First-principles data

Y4Te7 [P-42m] was studied in r²SCAN+rVV10, where its Fermi-level DOS projected onto Y 4d orbitals (per eV per Y atom) equals 0.17, its Fermi-level DOS projected onto Te 5s orbitals (per eV per Te atom) equals 0.006 and its Fermi-level DOS projected onto Te 5p orbitals (per eV per Te atom) equals 0.094.
Within r²SCAN+rVV10, Na₂CePaSe₄ [P2/m] is found to have an occupation n_5d per Ce atom of 1.8, an occupation n_4f per Ce atom of 1.3, a barycentre of the filled part of the Ce 4f band referenced to the Fermi energy of -0.67 eV, an occupation n_6d per Pa atom of 2.4, an occupation n_5f per Pa atom of 1.9 and a barycentre of the filled part of the Pa 5f band referenced to the Fermi energy of -0.93 eV.
the Dion–Jacobson layered perovskite CsBiNb₂O₇(210) surface (top layer O, then O, O, Nb and CsBiO, from the bulk band edges) was studied in HSE06, where its VBM depth below vacuum equals 7.8 eV.
Within HSE06 + SOC, negative charge carriers (e⁻) in Ba₂ZnSi₂O₇ [C2/c] is found to have a thermopower at 900 K for a doping level of 1e+18 cm⁻³ of -527 uV/K, a thermopower at 900 K for a doping level of 1e+19 cm⁻³ of -330 uV/K and a thermopower at 900 K for a doping level of 1e+20 cm⁻³ of -150 uV/K.
Within r2SCAN, Sr₃ZnIn [Cmcm] is found to have an average Bader volume of Sr of 27.0 Å³, an average Bader volume of Zn of 45.6 Å³ and an average Bader volume of In of 55.0 Å³.
Within r2SCAN, the Ta₄Rh₅(301) surface [I4/mmm] (top layer Ta, then Ta₂Rh₅) is found to have a surface energy γ of 2.4 J/m².
SrCrRuP₂ [I-4m2] was studied in r2SCAN, where its shear elastic modulus equals 45.6 GPa, its Young's modulus (Y) equals 115 GPa, its Poisson ratio equals 0.26, its density ρ equals 5.43 g/cm^3, its bulk modulus −V(∂P/∂V) equals 77.1 GPa and its universal anisotropy index A^U equals 0.91.
Bi₇O₅F₁₁ [C2] (with r2SCAN cell and atomic positions) was studied in r²SCAN with independent particles and HSE06's gap, where absorption reaches 1 per μm, where its calculated optical gap E_opt equals 5.42 eV. As measured, it has a band gap of 4.05 eV (UV-vis diffuse reflectance).
Within r2SCAN, Ba₂Rh₂Zn [R-3m] (-0.8% (0001) biaxial strain) is found to have a minimum optical phonon frequency ω_min at the Γ point (imaginary modes negative) of 27.40 cm^-1.
Within HSEsol, Rb₈Na₁₆NbSb₇Se₃₂ [I-42m] is found to have a net magnetization of 0.0 μB per atom.
Within r²SCAN+U, CrV₂O₆ [P-1] is found to have an occupation n_3d per Cr atom of 4.0, a Cr 3d-band center vs. VBM (occupied states) of -2.84 eV, an occupation n_3d per V atom of 3.0, a V 3d-band center vs. VBM (occupied states) of -4.38 eV, an occupation n_2p per O atom of 4.8 and an O 2p-band center vs. VBM (occupied states) of -4.06 eV.
Ag₂ZnGa [Cmmm] was studied in BEEF-vdW, where its DOS within ~0.2 eV of E_F equals 0.309 states/eV per atom, its Fermi velocity averaged over the Fermi surface equals 9.535 10⁵ m/s, its Voigt–Reuss–Hill shear modulus equals 9.98 GPa, its aggregate Young's modulus Y (VRH) equals 28.43 GPa, its Poisson's ratio (Voigt–Reuss–Hill average) equals 0.424 and its polycrystalline longitudinal sound velocity equals 3.026 km s⁻¹.
Hole transport in beta-divanadium pentoxide was studied in HSE06 + SOC, where its thermopower at 900 K for a doping level of 1e+18 cm⁻³ equals 854 uV/K, its thermopower at 900 K for a doping level of 1e+19 cm⁻³ equals 656 uV/K, its thermopower at 900 K for a doping level of 1e+20 cm⁻³ equals 458 uV/K and its thermopower at 900 K for a doping level of 1e+21 cm⁻³ equals 262 uV/K.
the MAX-phase Mo₂GaC(10-10) surface (top layer Ga (out of Mo₂Ga), then 2 Mo (out of Mo₂Ga) and 2 C) was studied in r2SCAN, where its mean in-plane tensile surface stress equals 2.7 N/m.
Within r2SCAN, Pd₆Ag₅Au [Cmmm] is found to have a reflectance at 450 nm of 49 %, a reflectance at 550 nm of 55 %, a reflectance at 633 nm of 58 % and a reflectance at 650 nm of 59 %.
K2NpPu2S6 [C2/m] was studied in r²SCAN+rVV10, where its mean atomic volume equals 29 Å^3/atom.